Benchmark for grossite (CaAl4O7)

Formation energy: expt.: -950.7 kcal/mol, or -3.436 eV/atom (formation enthalpy, 298 K); -4025.8 kJ/mol, or -3.4771 eV/atom (formation enthalpy, 298 K); -4023 kJ/mol, or -3.475 eV/atom (formation enthalpy, monoclinic) | calculated: MACE-MPA-0 (a learned potential that was trained on PBE), at its own relaxed structure and not DFT's -3.008 eV/atom; HSE06 hybrid DFT -3.171 eV/atom; MACE-MPA-0+D3(BJ) (machine-learned potential) -3.255 eV/atom; DFT (PBE) -3.034 eV/atom; r2SCAN meta-GGA -3.316 eV/atom; DFT-LDA -3.427 eV/atom; SCAN -3.363 eV/atom; BEEF-vdW -3.103 eV/atom; the RPA on formation and cohesion (on r²SCAN's orbitals) -3.39 eV/atom; PBE0 -3.188 eV/atom; BLYP -3.306 eV/atom; DFT (PBEsol) -3.079 eV/atom; mBEEF -3.401 eV/atom; vdW-DF3-opt2 -3.248 eV/atom
Static dielectric constant: expt.: 8.45 (powder, microwave dielectric measurement) | calculated: r²SCAN+D4 8.689; DFT (PBEsol) 14.11; r²SCAN0 8.4; r2SCAN meta-GGA 8.66
Poisson's ratio: expt.: 0.25 (monoclinic) | calculated: r2SCAN meta-GGA 0.3
Density: expt.: 2.91 g/cm³ (293 K); 2.9 g/cm³ (monoclinic, theoretical density); 2.86 g/cm³ (monoclinic); 2.92 g/cm³ (monoclinic) | calculated: DFT (PBE) 2.816 g/cm³; HSE06 hybrid DFT 2.89 g/cm³; r²SCAN+rVV10 2.92 g/cm³; DFT (PBEsol) 2.89 g/cm³; r2SCAN meta-GGA 2.9 g/cm³; r²SCAN0 2.94 g/cm³
Heat capacity at 300 K: expt.: 198.2 J/(mol K) (heat capacity, 298 K); 194 J/(mol K) (heat capacity, powder, 298 K, adiabatic calorimetry); 199.6 J/(mol K) (heat capacity, 298 K); 48 cal/(mol K) (heat capacity, 298 K) | calculated: a learned potential, quasi-harmonic to first order, at constant pressure, on a structure that the potential relaxed and DFT didn't 198 J/(K mol CaAl4O7); first-order quasi-harmonic phonons in HSE06 (with r²SCAN's k-mesh correction) 199.2 J/(K mol CaAl4O7); r²SCAN, quasi-harmonic to first order, at constant pressure, with the electrons' part, if any 199.2 J/(K mol CaAl4O7)
Bulk modulus: expt.: 123 GPa (single crystal, high-pressure synchrotron single-crystal X-ray diffraction) | calculated: r²SCAN+rVV10 125 GPa; r2SCAN meta-GGA 123 GPa